Simulation summary

r²SCAN predicts that Ba4Pt2ZnCuSb4 (Imm2) ([001] axis strained uniaxially by -1%) (remark: without LO-TO splitting) has a highest phonon wavenumber at q = 0 (without LO–TO splitting) of 187 1/cm.
rVV10 gives SnPtS2Te2 (P2/m) ([100] axis strained uniaxially by -1.2%) (remark: doubtful: it relaxed to a cell whose proportions differ from the given one's by over 8%; without LO-TO splitting) a highest phonon wavenumber at q = 0 (without LO–TO splitting) of 276 1/cm.
HSE06+D3(BJ) predicts that skippenite (Bi2Se2Te) ((0001) in-plane biaxial strain of +1.5%) (remark: without LO-TO splitting) has a highest phonon wavenumber at q = 0 (without LO–TO splitting) of 175 1/cm. In the lab, unstrained Bi2Se2Te (rhombohedral tetradymite-type, R-3m) shows a highest zone-centre phonon of 159 cm⁻¹ (300 K, polarised micro-Raman).
r²SCAN+rVV10 predicts that NH4AgWS4 (I-4) (remark: has imaginary modes; without LO-TO splitting) has a highest phonon wavenumber at q = 0 (without LO–TO splitting) of 3363 1/cm.
r²SCAN+U gives Ruddlesden-Popper Sr3Fe2O6 (remark: without LO-TO splitting) a highest phonon wavenumber at q = 0 (without LO–TO splitting) of 648 1/cm.
PET-OMat-S (machine-learned potential) gives Nb3TiRh2 (P4mm) (remark: without LO-TO splitting) a highest phonon wavenumber at q = 0 (without LO–TO splitting) of 282 1/cm.
r²SCAN predicts that Na2PtS2 (Cmc2_1) (remark: without LO-TO splitting) has a highest phonon wavenumber at q = 0 (without LO–TO splitting) of 356 1/cm.
r²SCAN predicts that 6H-silicon carbide ((11-20) in-plane biaxial strain of +2%) (remark: without LO-TO splitting) has a highest phonon wavenumber at q = 0 (without LO–TO splitting) of 911 1/cm. In the lab, unstrained SiC (3-layer polytype, F-43m) shows a highest zone-centre phonon of 795 cm⁻¹ (Raman).
r²SCAN predicts that OsSbS (P2_1/c) (remark: without LO-TO splitting) has a highest phonon wavenumber at q = 0 (without LO–TO splitting) of 430 1/cm.
PET-OMat-S (machine-learned potential) predicts that Ni3S (Cmcm) (+3% biaxial strain in the (001) plane) (remark: without LO-TO splitting) has a highest phonon wavenumber at q = 0 (without LO–TO splitting) of 406 1/cm.
GGA-PBEsol gives ZrSc2Pt3Pd3In3 (Imm2) (biaxially strained by +2% in the (100) plane, cell otherwise fixed) (remark: without LO-TO splitting) a highest phonon wavenumber at q = 0 (without LO–TO splitting) of 205 1/cm.
r²SCAN gives Rb2C2O4 (Pbam) (remark: without LO-TO splitting) a highest phonon wavenumber at q = 0 (without LO–TO splitting) of 1649 1/cm.